At the AM05 level, o-LuFeO₃ shows a spin contribution to the Fe magnetic moment of 3.44 μ_B. As measured, LuFeO3 (P63cm) has an ordered moment of 2.84 μB (for Fe, at 6 K, by neutron diffraction, on a bulk sol-gel sample).